First-principles data

Calculations on EuRb2P4O12 (space group I-4) with HSE06 hybrid DFT yield a theoretical band gap of 2.9 eV.
With HSE06 hybrid DFT, we obtain for Mg5CaSe6 (space group C2/m) a theoretical band gap of 3.0 eV.
With GW (G0W0@r2SCAN), we obtain for ScSeCl7 (space group P1) a theoretical band gap of 5.4 eV.
Calculations on In2Pu (space group Cmmm) with HSE06 hybrid DFT (remark: not the ground state) yield a theoretical band gap of 0.0 eV.
With HSE06+D3, we obtain for berthierite (FeSb2S4) (remark: D3 may have made this false) a theoretical band gap of 1.9 eV.
Calculations on Ga3Ca3Si2SbO14 (space group P321) (-1.5% biaxial strain in the (0001) plane) with HSE06 hybrid DFT yield a theoretical band gap of 5.6 eV.
With HSE06 hybrid DFT, we obtain for Ni3TeO6 (space group R3) a theoretical band gap of 3.4 eV. In the lab, it shows a band gap of 2.6 eV (single crystal, optical transmittance).
With HSE06 hybrid DFT, we obtain for BiNaO2 (space group C2/c) a theoretical band gap of 1.9 eV.
With HSE06 hybrid DFT, we obtain for VSeI (space group I-4m2) a theoretical band gap of 1.5 eV.
Calculations on Ru2B (space group P-3m1) with r2SCAN meta-GGA yield a theoretical band gap of 0.0 eV.
With DFT-LDA, we obtain for Pb2GeSSe2 (space group Imm2) a theoretical band gap of 0.3 eV.
Calculations on V2InYO8 (space group I-4m2) with HSE06 hybrid DFT yield a theoretical band gap of 4.2 eV.